Computed values

Within hybrid DFT (HSE06), PdRb2AsP in P2_1/m, monoclinic (biaxially strained by +1.2% in the (001) plane) is found to have a calculated Eg^dir of 2.007 eV.

ordered Ga0.625Al0.375Sb0.5As0.5 in Amm2, orthorhombic (-1.5% strain applied along the [100] axis) was studied in mBEEF, where its calculated Eg^dir equals 0.551 eV.

Sn3CdS4 in R-3m, rhombohedral (at the lattice parameters of CdSn3Se4) was studied in DFT-PBEsol (remark: doubtful: the gap is so narrow that the bands may be crossed or inverted), where its calculated Eg^dir equals 0.110 eV.

Within hybrid DFT (HSE06), Cd2Sc3InO8 in R-3m (-2.4% biaxial strain in the (0001) plane) is found to have a calculated Eg^dir of 4.146 eV.

HfCu2Se3 in C2/m, monoclinic was studied in DFT-PBEsol, where its calculated Eg^dir equals 0.551 eV.

C10H10Cl4N2Pt in C2/m, monoclinic (pressure: 2 GPa) was studied in r2SCAN+D3(BJ), where its calculated Eg^dir equals 1.106 eV.

Within HSE12s, InLiK2As2 in Cmce, orthorhombic is found to have a calculated Eg^dir of 1.379 eV.

Within rVV10, C4H12Ge in Pnma, orthorhombic is found to have a calculated Eg^dir of 5.248 eV.

Within hybrid DFT (HSE06), PbHf2In4O12 in P1, triclinic is found to have a calculated Eg^dir of 2.982 eV.

Within evGW0@r2SCAN, ordered Hf0.75Zr0.25O2 in Amm2, orthorhombic (+3% (001) biaxial strain, out-of-plane dimension fixed) is found to have a calculated Eg^dir of 5.921 eV.

ordered CuIn0.5Ga0.5O2 in P-6m2, hexagonal was studied in hybrid DFT (HSE06), where its calculated Eg^dir equals 2.911 eV.

scheelite-type calcium molybdenum oxide in I4_1/a, tetragonal was studied in DD-r2SCANH, where its calculated Eg^dir equals 5.832 eV. In the lab, it shows a band gap of 4.5 eV (tetragonal scheelite, single crystal, optical absorption).

Al7PAs6 in R3m, rhombohedral was studied in HSE03, where its calculated Eg^dir equals 2.651 eV.

Sr2Sc2O5 in P4/mmm (-2.25% biaxial strain in the (100) plane, other dimensions held) was studied in DD-r2SCANH, where its calculated Eg^dir equals 4.580 eV.

HfTeSe in C2/m, monoclinic was studied in HSE06+D3(BJ) (remark: doubtful: the gap is so narrow that the bands may be crossed or inverted), where its calculated Eg^dir equals 0.365 eV.

Within BLYP+D3, the (100) ordered CdS0.5Te0.5 surface in Pmn2_1, orthorhombic (6.5 Å thick film) is found to have a calculated Eg^dir of 1.731 eV.